DFT results

hexagonal NaZnP (space group P6₃/mmc); r2SCAN; maximum eigenvalue of the hole effective-mass tensor 5.12 m_0; energy separation between the highest and second-highest valence bands at the VBM k-point 0.00 eV; closest approach in energy of the next band to the lowest conduction band in the vicinity of the CBM 0.54 eV; smallest separation ΔE_min to the next band for near-edge hole states 0.00 eV; abs(Ec↑ − Ec↓) 0.00 eV; splitting between the spin-up and spin-down valence band maxima 0.00 eV
hexagonal Lu₂InGaO₆ (space group P6̄m2); SevenNet-0 (machine-learned potential); minimum optical phonon frequency ω_min at the Γ point (imaginary modes negative) -40.74 cm^-1
aluminum nitride; G0W0 with spin-orbit coupling; theoretical E_gap 6.4 eV [measured: band gap 6.2 eV (adamantine, 300 K)]
tetragonal Sr₂ZnMoO₆; r2SCAN (remark: without LO-TO splitting); top zone-centre optical mode 812 cm^-1
rhombohedral CdPbBi₂ (space group R3̄m); PBE; theoretical E_gap 0.0 eV
tetragonal K₂CuRhCl₆ (space group P4/mnc); HSEsol; theoretical smallest direct gap 2.17 eV; density 3.44 g/cc; energy relative to competing phases 28 meV per atom
orthorhombic Lu₂ZrS₄ (space group Cmmm); r2SCAN; ΔEf -2.1 eV/atom
SrScN2 (space group R-3m); r2SCAN; ΔEf -1.1 eV/atom
O3-type sodium chromium disulfide; PBE; largest atomic magnetic moment 2.67 μB; magnetisation μ0M 0.00 T; FM stabilisation energy against the most favourable competing order -5 meV per magnetic atom [measured: ordered moment 3 μB (O3-type layered, rhombohedral, for Cr, quoted experimental value)]
orthorhombic RuPdGe₂ (space group Pmn2₁), (100) plane strained biaxially by -1.5%; RPBE; theoretical E_gap 0.0 eV
trigonal NaBe₂H₅ (space group P321); r2SCAN; density 1.01 g/cc; cohesive energy per atom 2.73 eV/atom
monoclinic GaAlO3 (space group C2/m), (001) surface, 11.1 Å film; LDA; surface ionisation energy 7.0 eV